formula & space group & case & theory & remark & result & observed \\
\hline
orthorhombic CaEr$_{6}$Ir$_{2}$Po$_{2}$ & Imm2 & - & r2SCAN & 4f moments left out & net magnetic moment 0.11 μB per atom & - \\
TbAuCd & P-62m & - & PBE & 4f moments left out & net magnetic moment 0.00 μB per atom & - \\
β-H$_{2}$NiO$_{2}$ & - & - & LDA+U & - & largest spin moment on one atom 1.691 μB & ordered moment 2 μB (beta, brucite type, powder, for Ni, neutron diffraction) \\
AgAl3 & P63/mmc & - & PET-OMat-S (machine-learned potential) & - & formation energy 0.17 eV per atom & - \\
orthorhombic Ba$_{2}$HgBi$_{2}$ & Immm & - & r2SCAN+rVV10 & - & density 7.68 g/cm³; energy above competing phases 70 meV/atom; cohesive energy 2.92 eV/atom; states at Fermi level 0.04 per eV per atom & - \\
trigonal Co$_{2}$AlSi$_{2}$(10$\bar{1}$0) & P$\bar{3}$m1 & slab thickness = 10.2 Å & PBEsol & doubtful: it includes the strain energy of another functional's geometry & surface energy 2.54 J/m² & - \\
cubic TlSb & Fm$\bar{3}$m & wavelength: 633, thickness: 10 & PBEsol, from the optical spectrum & - & plasma energy of the free electrons 9.00 eV & - \\
orthorhombic Ni$_{3}$MnO$_{4}$ & Cmmm & - & HSE06 & - & volume 9.5 Å³ per atom & - \\